HT-LCO, (10-11) facet, nonmagnetic calculation by DFT-r2SCAN -> surface formation energy 1.99 J m-2
Cs₂MnTeO₆ (Imm2) by r2SCAN+U -> calculated energy gap 2.87 eV
bismuth manganite (Cc) by r2SCAN+U+rVV10 -> calculated energy gap 0.00 eV [experiment: BiMnO3 (monoclinic distorted perovskite, C2/c): band gap 0.9 eV (powder, soft X-ray emission and absorption)]
NaAgNb₂O₆ (R3) by GW (G0W0@r2SCAN) -> calculated energy gap 3.83 eV
Ga₃P₂As (P3m1) by DFT-PBEsol -> bulk modulus B 79 GPa
ZnWO4 (P2/c) by r2SCAN+rVV10 -> density 8.00 g/cm³, energy relative to competing phases -74 meV per atom, crystal binding energy relative to isolated atoms 5.76 eV atom⁻¹ [experiment: density 7.872 g/cm³ (sanmartinite (wolframite type), 298 K, X-ray density, X-ray diffraction)]
NiSi₃P₄ (I-42m) by DFT-r2SCAN -> net magnetic moment μ 0.00 μ_B/atom
Na3NbS4 (I-43m) by r2SCAN+D3 -> calculated Kane energy parameter of the lowest vertical band-to-band transition 1.43 eV